Calculated properties

crystal, space group, case, functional, remark, result, experimental value
Ba5Rh3, P63/mcm, -, r2SCAN, -, energy above hull 61 meV/atom; cohesive energy 3.48 eV/atom; states at Fermi level 0.56 per eV per atom; unenhanced Sommerfeld coefficient 10.56 mJ/(mol K²); density 6.43 g/cm³, -
La2ScS3, P-3m1, -, r2SCAN, -, energy above hull 46 meV/atom; cohesive energy 5.74 eV/atom; states at Fermi level 0.54 per eV per atom; unenhanced Sommerfeld coefficient 7.56 mJ/(mol K²); density 5.10 g/cm³, -
Li3ZnNb4O12, P1, -, r2SCAN, -, energy above hull 42 meV/atom; cohesive energy 5.95 eV/atom; states at Fermi level 0.27 per eV per atom; unenhanced Sommerfeld coefficient 12.8 mJ/(mol K²); density 5.02 g/cm³, -
Ta-Mo compound Ta4Mo, "R-3m, #166", -, PBEsol+DMFT, -, electronic heat capacity coefficient γ 14.415 mJ/(mol K²), -
15R-ZnS, -, -, r2SCAN, -, isochoric heat capacity (50 K) 11.6 J/(mol K); isochoric heat capacity (100 K) 25.4 J/(mol K); isochoric heat capacity (200 K) 40.0 J/(mol K); isochoric heat capacity (298 K) 45.0 J/(mol K); isochoric heat capacity (600 K) 48.6 J/(mol K); isochoric heat capacity (1000 K) 49.4 J/(mol K), ZnS (phase not stated): heat capacity = 46.1 J/(mol K) (298 K)
InSb, P42/mnm, -, PBEsol, -, lowest optical phonon at the zone centre (negative if imaginary) 10.76 cm⁻¹; mean linear thermal expansion coefficient at 300 K 4.604 10⁻⁶/K; mean Grüneisen parameter at 300 K 0.486; heat capacity at constant pressure at 300 K 48.52 J/(mol K); entropy at 298.15 K 90.26 J/(mol K), "InSb (F-43m): linear thermal expansion coefficient = 5.04 10⁻⁶/K (300 K, handbook value), Grüneisen parameter = 0.8, heat capacity = 49.1 J/(mol K) (273.2 K); InSb (zincblende, F-43m): standard entropy = 86.2 J/(mol K) (298 K)"
Pd3Se (palladium selenide), "Cmcm, #63", -, PBEsol+DMFT, -, electronic heat capacity coefficient γ 2.624 mJ/(mol K²), -
Pd-Au-Sn compound PdAu2Sn3, "R-3c, #167", -, r2SCAN, -, energy above hull 8 meV/atom; cohesive energy 3.71 eV/atom; states at Fermi level 0.33 per eV per atom; unenhanced Sommerfeld coefficient 4.68 mJ/(mol K²); density 10.86 g/cm³; formation energy with spin-orbit coupling -0.262 eV/atom, -
quadruple perovskite DyCu3Fe4O12, "Im-3, #204", -, r2SCAN+U, -, vibrational entropy (50 K) 20 J/(mol K); vibrational entropy (100 K) 80 J/(mol K); vibrational entropy (200 K) 228 J/(mol K); vibrational entropy (298 K) 364 J/(mol K); vibrational entropy (600 K) 664 J/(mol K); vibrational entropy (1000 K) 908 J/(mol K), -
Al2MoO6 (aluminum molybdenum oxide), "P42/mnm, #136", -, r2SCAN, -, isochoric heat capacity (50 K) 9.0 J/(mol K); isochoric heat capacity (100 K) 39.6 J/(mol K); isochoric heat capacity (200 K) 109.8 J/(mol K); isochoric heat capacity (298 K) 153.9 J/(mol K); isochoric heat capacity (600 K) 201.6 J/(mol K); isochoric heat capacity (1000 K) 216.0 J/(mol K), -
"a-As–Te–S (13 at.% As, 56 at.% Te and 31 at.% S)", -, -, r2SCAN+rVV10, a learned potential made the glass, vibrational entropy at 300 K 5.30 k_B per atom; zero-point energy 25.2 meV/atom, -
Ti-W-Zn compound Ti3WZn2, "P4/mmm, #123", -, r2SCAN, -, energy above hull 22 meV/atom; cohesive energy 4.33 eV/atom; states at Fermi level 0.73 per eV per atom; unenhanced Sommerfeld coefficient 10.26 mJ/(mol K²); density 8.08 g/cm³; formation energy with spin-orbit coupling -0.168 eV/atom, -
CsRu2As2 (cesium ruthenium arsenide), "I4/mmm, #139", -, r2SCAN, -, energy above hull 0.0 meV/atom; cohesive energy 4.30 eV/atom; states at Fermi level 0.56 per eV per atom; unenhanced Sommerfeld coefficient 6.60 mJ/(mol K²); density 6.61 g/cm³, -
Sc4As3Se, "Cmmm, #65", -, "a learned potential, quasi-harmonic to first order, at constant pressure, without any electrons' part, on a structure that the potential relaxed and DFT didn't", -, heat capacity at constant pressure at 300 K by a learned potential 188.0 J/(mol K), -
Co-Pt compound CoPt, "P4/mmm, #123", with the lattice vectors of RuPt, PBEsol+DMFT, -, electronic heat capacity coefficient γ 69.56 mJ/(mol K²), -
Sb4Te3Se3, "Cm, #8", -, r2SCAN+rVV10, -, vibrational entropy (50 K) 90 J/(mol K); vibrational entropy (100 K) 213 J/(mol K); vibrational entropy (200 K) 370 J/(mol K); vibrational entropy (298 K) 466 J/(mol K); vibrational entropy (600 K) 639 J/(mol K); vibrational entropy (1000 K) 766 J/(mol K), -
Sc-Ir-Al compound Sc2Ir3Al9, "C2/c, #15", -, "r2SCAN, harmonic", -, ratio of the lowest phonon gap's upper edge to its lower (1 if there is no gap) by r2SCAN 1.08; zero-point energy by r2SCAN 45.7 meV per atom; vibrational entropy at 298 K by r2SCAN 349 J/(mol K), -
V-Pd compound V2Pd, "P4/nmm, #129", -, PBEsol+DMFT, -, electronic heat capacity coefficient γ 8.148 mJ/(mol K²), -
Cr2NiCN, "Cmc21, #36", -, PBEsol+DMFT, -, electronic heat capacity coefficient γ 10.395 mJ/(mol K²), -
P2Te2O9, Cc, -, r2SCAN, -, vibrational entropy (50 K) 21 J/(mol K); vibrational entropy (100 K) 66 J/(mol K); vibrational entropy (200 K) 159 J/(mol K); vibrational entropy (298 K) 237 J/(mol K); vibrational entropy (600 K) 415 J/(mol K); vibrational entropy (1000 K) 566 J/(mol K), standard entropy = 249.1 J/(mol K) (298 K)
L12 FePd3, -, -, "PBEsol, harmonic, at constant volume", -, harmonic heat capacity at 298 K by PBEsol 94.8 J/(mol K), -
La-Rh-Ir-Ga compound La2RhIrGa4, "Amm2, #38", -, r2SCAN, -, energy above hull 52 meV/atom; cohesive energy 4.77 eV/atom; states at Fermi level 0.62 per eV per atom; unenhanced Sommerfeld coefficient 11.76 mJ/(mol K²); density 8.73 g/cm³; formation energy with spin-orbit coupling -0.797 eV/atom, -
La3NiIn11, P4/mmm, -, r2SCAN, -, energy above hull 7 meV/atom; cohesive energy 3.37 eV/atom; states at Fermi level 0.45 per eV per atom; unenhanced Sommerfeld coefficient 15.9 mJ/(mol K²); density 7.56 g/cm³, -
NbW3S3Se5, "P3m1, #156", -2% biaxial strain parallel to (0001), PBEsol+DMFT, -, electronic heat capacity coefficient γ 7.55 mJ/(mol K²), -